DFT results

EV93 predicts that arsenic replacing sulfur (site 2 of 3) in triclinic Cd6S5Se in P1 (1/15 substitution) has a calculated widest DOS gap near the Fermi level EF of 0.989 eV and a calculated E_gap (HOMO-LUMO) of 0.282 eV. GW (G₀W₀@r2SCAN) gives barium replacing strontium in rhombohedral RhScSr3O6 in R-3c (1/12 substitution) a calculated widest DOS gap near the Fermi level EF of 4.192 eV and a calculated E_gap (HOMO-LUMO) of 4.192 eV. HISS gives cobalt replacing aluminum in tetragonal Al2Ru in I4/mmm (1/32 substitution) (remark: doubtful: the moment doesn't fit the electron count, so bands are partly filled on this k-mesh) a calculated widest DOS gap near the Fermi level EF of 0.302 eV, a calculated E_gap (HOMO-LUMO) of 0.000 eV, a net spin magnetic moment per cell of 1.5 μB and a largest on-site spin moment of 1.779 μB. In the lab, undoped Al2Ru (Fddd) shows a band gap of 0.3 eV (polycrystal, 95% dense, Arrhenius fit of resistivity above 500 K). HLE17 predicts that palladium replacing magnesium in tetragonal Al2MgO4 in I41/amd (1/4 substitution) has a calculated widest DOS gap near the Fermi level EF of 3.140 eV and a calculated E_gap (HOMO-LUMO) of 0.000 eV.